DFT results

At the r2SCAN with HSE06 band edges level, a missing Mg atom (v_Mg) in Hg1 Mg4 S5 in R3m (site 3a at 0 0 0, in the growth that favours it most) shows an E_form (EF at midgap) of 1.73 eV. According to r2SCAN+rVV10, Cs2 I6 Po1 in Fm3̄m has an elastic shear modulus of 7.2 GPa, a Young's modulus E of 18.4 GPa, a Poisson coefficient of 0.27, a ρ of 5.02 g cm⁻³, a K of 13.6 GPa and a universal anisotropy of 0.50. At the DFT (r2SCAN) level, zinc-blende ZnS in F4̄3m (+1.5% shear strain between [110] and [001]) shows an avg. NN distance rNN of 2.329 angstrom, a minimum first-shell distance around Zn of 2.329 angstrom and a longest Zn bond length in the first coordination shell of 2.337 angstrom. At the DFT (PBEsol) level, Sc6ZrNb in Pmm2 shows a density of states within about 0.2 eV of the Fermi energy of 1.427 states/eV per atom. According to DFT (r2SCAN), CaSc2TiO6 in R3 (at 600 K) has a 50% thermal conductivity accumulation frequency of 78 cm⁻¹ and a 90% thermal conductivity accumulation frequency of 204 cm⁻¹. According to GW (G0W0@r2SCAN), RbCu2VS4 in Ama2 has a computed bandgap of 2.0 eV. Experimentally, it has a band gap of 1.45 eV (optical measurement). At the DFT (r2SCAN) level, B1 Bi1 Hf2 in P6₃/mmc shows an ε1 at 633 nm of -4.8 and an imaginary part of the relative permittivity at 633 nm of 24. At the r2SCAN with HSE06 band edges level, Y-site Mg (Mg_Y) in yttrium indium oxide (YInO₃) in P6₃cm (site 2a at 0 0 0) shows a double donor level (+2/+1) above Ev of 0.77 eV, a double donor level (+2/+1) below Ec of 2.80 eV, an acceptor level (0/-1) above Ev of 1.17 eV and an acceptor level (0/-1) below Ec of 2.39 eV. According to DFT (r2SCAN), the (10-11) surface of MnFe3 in P63/mmc (ending in half a plane of Fe over 2 Fe and, on the other side, ending in half a plane of Fe over MnFe) has a mean surface excess energy per unit area of 2.23 J m⁻² and a mean surface stress (fxx + fyy)/2 (tension positive) of 0.7 N/m. According to hybrid DFT (HSE06), Nb on Ga's site in amorphous Ga2O3 (remark: this method failed its lab check; a learned potential made the glass) has a σ of ε(+2/+1) − E_VBM over sites of 0.30 eV and a σ of ε(+2/0) − E_VBM over sites of 0.22 eV. According to r2SCAN+U, pyroxene SrCoGe₂O₆ has a Néel temperature of 11 K, a mean-field critical temperature of 15 K, a Weiss temperature of -11 K, an energy width of the spin-wave spectrum of 3.1 meV, a maximum magnon propagation speed of 1.7 km s⁻¹ and a slowest spin-wave velocity vsw of 0.61 km s⁻¹. According to DFT (r2SCAN), Ge1 Mg1 Ru1 in P4/nmm has a ħω_p (intraband, unscreened) of 2.91 eV, an unscreened plasma energy (minimum over polarisation directions) of 1.21 eV, a lowest plasmon energy ħω_pl of 18.52 eV, a plasmonic figure of merit −ε′/ε″ at 633 nm of 0.01, a total solar absorptance of an opaque surface of 49 % and a visible transmittance T_vis at a film thickness of 10 nm of 27 %. According to DFT (r2SCAN), H6 Li1 Na2 Rh1 in P3̄m1 has an avg. Bader vol. (Na) of 10.2 Å3, an avg. Bader vol. (Li) of 3.6 Å3, an avg. Bader vol. (Rh) of 18.3 Å3 and an avg. Bader vol. (H) of 12.0 Å3. At the r2SCAN+D4 level, β-gallium(II) sulfide in P6₃/mmc shows a volume of 22 A^3/atom. As measured, GaS (P63/mmc) has a volume of 21.57 Å³/atom (diffraction). At the r2SCAN+rVV10 with HSE06 band edges level, Nb-site W (W_Nb) in lithium hexachloroniobate (LiNbCl₆) in R3̄ (remark: The perfect crystal gains by a distortion that a defect or a carrier set off in another calculation, so it is probably unstable at 0 K, and these numbers are for the undistorted form) shows a no. of unpaired electrons for defect charge +1 of 0.00, a no. of unpaired electrons for defect charge 0 of 1 and a no. of unpaired electrons for defect charge -1 of 2. According to DFT (r2SCAN), Ag3 Ca4 Pt1 in Pm has a platinum 5d occupation number per atom of 9.5, a normalized first moment of the occupied Pt 5d projected density of states about EF of -2.78 eV, a silver 4d occupation number per atom of 9.9 and a normalized first moment of the occupied Ag 4d projected density of states about EF of -5.20 eV. According to r2SCAN+rVV10, zinc phosphorus trisulfide (Zn₂P₂S₆) in P1̄ has an elastic shear modulus of 15.1 GPa, a Young's modulus E of 38.2 GPa, a Poisson coefficient of 0.26, a ρ of 3.05 g cm⁻³, a K of 21.8 GPa and a universal anisotropy of 9.4. Measurements on Zn2P2S6 (monoclinic, C2/m) find a density of 3.207 g/cm³ (calculated from lattice parameters, X-ray). At the r2SCAN+U+rVV10 level, As1 Cl6 Co1 Tl1 in P312 shows an n-type DOS effective mass of 10 m_e, an effective density of states for electrons at room temperature of 8.2e+20 cm^-3, a CB1–CB2 separation within the CBM spin channel of 0.51 eV, an E_CBM(opposite spin) − E_CBM of 0.66 eV, a hole effective mass mh* of 1.7 m_e and a density-of-states mass md* for holes of 1.1 m_e. At the DFT (r2SCAN) level, Be12 W1 in I4/mmm shows a R at λ = 450 nm of 41 %, a R at λ = 550 nm of 44 %, a R at λ = 633 nm of 59 % and a R at λ = 650 nm of 60 %. According to DFT (r2SCAN), TiNi6Ga in P4/mmm (remark: the magnetic order is undecided) has a site magnetic moment (max.) of 0.20 μ_B, a magnetization of 0.08 T, a magnitude of the spin polarization at the Fermi level of 71 % and an E(lowest non-FM order) − E(FM) of 2 meV per magnetic atom. At the DFT (PBEsol) level, the Gd1 Os2 Si2(100) surface in I4/mmm (6.2 Å film) shows a γ_surf of 2.6 J m⁻². At the HSE06+D3 level, Al2 P1 Sb1 in I4̄2d shows an E_form of -0.4 eV atom⁻¹. According to r2SCAN+rVV10 shifted to the HSE06 gap, At2 Ge1 in P3̄m1 has a real part of the refractive index at 589 nm with the electric field perpendicular to c of 3.99 and an index of refraction for c-polarized light (589 nm) of 3.65. According to PBEsol+DMFT, InVSe2 in P-6m2 (+0.75% shear strain between [0001] and [1-100]) has a largest local d moment surviving at long times in the paramagnet of 0.383 μ_B, a largest instantaneous d-shell magnetic moment of 1.910 μ_B and a mass enhancement m*/m of 1.345.